- C4Ti3V (I4/mmm, tetragonal): PET-MAD-S 1.6 (machine-learned potential) (remark: without LO-TO splitting) maximum zone-center phonon frequency (no LO-TO splitting) 645 cm^-1
- Al2Cu3Zn (P4/mmm, tetragonal): HISS (remark: without LO-TO splitting) maximum zone-center phonon frequency (no LO-TO splitting) 318 cm^-1
- BiSbSe2Te (P21/m, monoclinic), at 2 GPa: HSE06+D3(BJ) (remark: without LO-TO splitting) maximum zone-center phonon frequency (no LO-TO splitting) 201 cm^-1 [experimental value: BiSbSe2Te (alloy, R-3m) at ambient pressure: highest zone-centre phonon = 186.6 cm⁻¹ (5 K, Raman)]
- Ag2Rh5 (I4/mmm, tetragonal): PET-MAD-S 1.6 (machine-learned potential) (remark: without LO-TO splitting) maximum zone-center phonon frequency (no LO-TO splitting) 223 cm^-1
- P2PdS6 (C2, monoclinic): r2SCAN+rVV10 (remark: without LO-TO splitting) maximum zone-center phonon frequency (no LO-TO splitting) 588 cm^-1
- AlMn2 (I4/mmm, tetragonal): MACE-MPA-0 (machine-learned potential) (remark: without LO-TO splitting) maximum zone-center phonon frequency (no LO-TO splitting) 260 cm^-1
- L10 AuCu (P4/mmm): r2SCAN meta-GGA (remark: without LO-TO splitting) maximum zone-center phonon frequency (no LO-TO splitting) 191 cm^-1
- YScCu2Ga2 (P-3m1), at 3 GPa: HSEsol (remark: without LO-TO splitting) maximum zone-center phonon frequency (no LO-TO splitting) 256 cm^-1
- AsB2P (I-42d, tetragonal): DFT (PBEsol) (remark: without LO-TO splitting) maximum zone-center phonon frequency (no LO-TO splitting) 790 cm^-1
- CrB-type ScSi, -1% uniaxial strain along [010]: r2SCAN meta-GGA (remark: without LO-TO splitting) maximum zone-center phonon frequency (no LO-TO splitting) 397 cm^-1
- CCd2LaOs2 (P4/mmm, tetragonal): DFT-LDA (remark: without LO-TO splitting) maximum zone-center phonon frequency (no LO-TO splitting) 478 cm^-1
- F3Li3MoO3 (R3, rhombohedral), +1% biaxial strain in the (0001) plane: r2SCAN meta-GGA (remark: without LO-TO splitting) maximum zone-center phonon frequency (no LO-TO splitting) 932 cm^-1
- Ba4PbO5 (I4): DFT (PBEsol) (remark: without LO-TO splitting) maximum zone-center phonon frequency (no LO-TO splitting) 375 cm^-1
- Y4Au3Zn (P4/mmm): PET-OMAD-S (machine-learned potential) (remark: without LO-TO splitting) maximum zone-center phonon frequency (no LO-TO splitting) 171 cm^-1
- Ba2LaNbO6 (Pn-3): r2SCAN meta-GGA (remark: has imaginary modes; without LO-TO splitting) maximum zone-center phonon frequency (no LO-TO splitting) 776 cm^-1
- Au4BrClK6 (I4/mmm, tetragonal): DFT (PBEsol) (remark: without LO-TO splitting) maximum zone-center phonon frequency (no LO-TO splitting) 152 cm^-1
- Se3Ta2 (P21/m, monoclinic), -1.2% biaxial strain in the (100) plane: r2SCAN meta-GGA (remark: without LO-TO splitting) maximum zone-center phonon frequency (no LO-TO splitting) 287 cm^-1
- NiSb2 (Pnnm): r2SCAN meta-GGA (remark: without LO-TO splitting) maximum zone-center phonon frequency (no LO-TO splitting) 239 cm^-1
- hexagonal delafossite CuO2Y, at 5 GPa: DFT (PBEsol) (remark: without LO-TO splitting) maximum zone-center phonon frequency (no LO-TO splitting) 762 cm^-1
- L12 Pd3Ti (Pm-3m, cubic), -1.5% biaxial strain in the (111) plane: HSE06 hybrid DFT (remark: without LO-TO splitting) maximum zone-center phonon frequency (no LO-TO splitting) 242 cm^-1
- V3MoS8 (Cm): r2SCAN+rVV10 (remark: without LO-TO splitting) maximum zone-center phonon frequency (no LO-TO splitting) 442 cm^-1
- BLiO5U (P21/c, monoclinic): r2SCAN meta-GGA (remark: without LO-TO splitting) maximum zone-center phonon frequency (no LO-TO splitting) 1400 cm^-1
- Co3CuN (Pm-3m, cubic): DFT-LDA (remark: doubtful; without LO-TO splitting) maximum zone-center phonon frequency (no LO-TO splitting) 601 cm^-1
- Al3As3Ga2Sb2 (Imm2, orthorhombic), +1.5% biaxial strain in the (001) plane: r2SCAN meta-GGA (remark: without LO-TO splitting) maximum zone-center phonon frequency (no LO-TO splitting) 360 cm^-1